GFN1-xTB (tight binding) run on tetragonal MoPd7 in I4/mmm, under biaxial strain of -0.75% in the (100) plane finished: elastic strain energy = 0.721 meV atom⁻¹, direction-averaged in-plane stress σip (positive for tension) = -1.190 GPa
r2SCAN shifted to the HSE06 gap run on orthorhombic LiCuSbO4 in Imma finished: E_onset (direct absorption, α = 1/μm) = 3.41 eV, theoretical absorption edge offset above Eg = 0.06 eV, E_onset (direct absorption, α = 10/μm) = 3.49 eV, α_dir(589 nm) = 0.00 per μm, ideal solar conversion efficiency of a 0.5 micron thick PV cell without phonon-assisted absorption = 1.6 %
r²SCAN run on orthorhombic CaPtInSn in Cmc2_1 finished: colour parameter L* = 76, redness (a*) = 3, yellowness (b*) = -4, C* = 5
vdW-DF2 run on orthorhombic HfTi2VO8 in Immm finished: N(E) within ~0.4 eV of EF = 0.283 states/eV per atom, spin polarization near EF = 87.62 %, highest spin magnetic moment among all atomic sites = 0.870 μB
TM run on BiSb5Se6Te3 in P3m1 (remark: doubtful) finished: hole conductivity effective mass (directional harmonic mean) = 0.665 m_0
r2SCAN+U run on tetragonal Sr2MnRhO6 in I4/m finished: bare Drude plasma energy = 2.65 eV, unscreened plasma energy (minimum over polarisation directions) = 2.20 eV, lowest-energy plasmon = 1.34 eV, width of the transparency window above the plasmon = 0.00 eV, percentage of solar radiation absorbed by an opaque slab = 68 %, luminous transmittance T_lum for a 10 nm thin film = 56 %
r²SCAN run on Pd4AuCuSn2 in Pmmm, -1.5% biaxial strain in the (001) plane finished: N(E) within ~0.2 eV of EF = 0.525 states/eV per atom, elastic strain energy = 3.677 meV atom⁻¹, direction-averaged in-plane stress σip (positive for tension) = -2.615 GPa
HSE run on monoclinic Sr3B6O11F2 in P2_1, substitutional Li on the Sr site (LiSr), Wyck. 2a, frac. coords. 0.02 0 0.24 (remark: further charges may be stable) finished: charge-state transition level (0/−) referenced to the VBM = 0.92 eV, charge-state transition level (0/−) under the CBM = 6.32 eV
PBEsol+DMFT at 600 K with a fixed double counting run on monoclinic Ni6Zn5Al in P2/m finished: magnetic-ion contribution to the states at the poorer edge of the DMFT gap (0 if there is no gap or a wide band sets it) = 0.00 %
r²SCAN run on orthorhombic Zr3PdS in Cmcm finished: mean Bader basin volume V_Bader of Zr = 16.8 Å³, mean Bader basin volume V_Bader of Pd = 27.4 Å³, mean Bader basin volume V_Bader of S = 21.0 Å³
r2SCAN+rVV10 run on Mg2SiSe4 in I-42m, at 300 K finished: lattice component of thermal conductivity (κl) = 4.4 W/mK, isotopically pure lattice thermal conductivity = 4.5 W/mK, κph with boundary scattering for 100 nm grains = 2.8 W/mK, lattice thermal diffusivity = 3.1 mm²/s, volumetric specific heat at constant volume = 1.41 MJ/(m³ K), heat-capacity-weighted mean anharmonic linewidth relative to frequency (%) = 1.2
r²SCAN run on tetragonal Ta6FeRu in I4/mmm finished: PDOS(EF) of tantalum 5d orbitals per eV per atom of Ta = 0.41, PDOS(EF) of iron 3d orbitals per eV per atom of Fe = 0.33, PDOS(EF) of ruthenium 4d orbitals per eV per atom of Ru = 0.24
r²SCAN run on rhombohedral Pr4Si3S12 in R3c finished: basal-plane hole effective mass = 3.0 m_0, c-axis hole effective mass = 2.3 m_0
r2SCAN+SOC run on Na2ZrSe3 in C2/m, holes finished: thermopower S with 1e+18 carriers/cm³ at 600 K = 596 μV/K, thermopower S with 1e+19 carriers/cm³ at 600 K = 400 μV/K, thermopower S with 1e+20 carriers/cm³ at 600 K = 219 μV/K, thermopower S with 1e+21 carriers/cm³ at 600 K = 98 μV/K
r2SCAN+rVV10 run on RbKVSeS2 in C2/m finished: enthalpy of formation = -1.34 eV per atom
r²SCAN run on theta-Al2O3 in C2/m, Al and O on each other's sites, charge: 0 (remark: ends as another defect, in which an exchanged atom lies far from the site that it was given) finished: swap energy ΔE_swap for two nearby atoms = 13.49 eV
r²SCAN run on Ca2Sn3O8 in P63mc, at 300 K finished: median phonon mean free path for heat conduction = 47 nm, median group speed of heat-conducting phonon modes = 2.7 km s⁻¹, median relaxation time of heat-carrying phonons = 16 ps
HSE run on Fe3ScO6 in R32 finished: theoretical smallest valence-to-conduction band separation at the same k-point = 3.56 eV, density = 4.90 g cm⁻³, energy above the convex hull of competing phases = 32 meV atom⁻¹
HSEsol run on orthorhombic InAl4N5 in Cmc2_1 finished: mean atomic volume = 11.1 Å3/atom
r²SCAN run on RbY(NH2)4 in C2/c finished: energy above hull (E_hull) = 0.0 meV atom⁻¹, cohesive energy = 3.67 eV per atom, density = 2.43 g cm⁻³
rev-vdW-DF2 run on Au2TeBr6 in R-3 finished: enthalpy of formation = -0.36 eV per atom
PET-OMAD-S (machine-learned potential) run on monoclinic Ir4In4AlB in C2/m (remark: without LO-TO splitting) finished: highest phonon wavenumber at q = 0 (without LO–TO splitting) = 664 cm^-1
r²SCAN run on rhombohedral Rb2HgZr3O8 in R3m finished: electron DOS mass mde = 0.60 m_0, effective DOS Nc (T = 300 K) = 1.2e+19 cm⁻³, energy difference between the first and second conduction bands = 1.40 eV, mh* = 2.5 m_0, valence-band density-of-states effective mass = 5.8 m_0, hole effective density of states (Nv) at 300 K = 3.5e+20 cm⁻³
r2SCAN+D3(BJ) run on trigonal Se in P3_121, uniaxially strained by +0.75% along [1-100] (remark: doubtful: it relaxed to a cell whose proportions differ from the given one's by over 8%; without LO-TO splitting) finished: highest phonon wavenumber at q = 0 (without LO–TO splitting) = 235 cm^-1 [observed: unstrained Se (P3221): highest zone-centre phonon = 237 cm⁻¹ (Raman-active A1 mode)]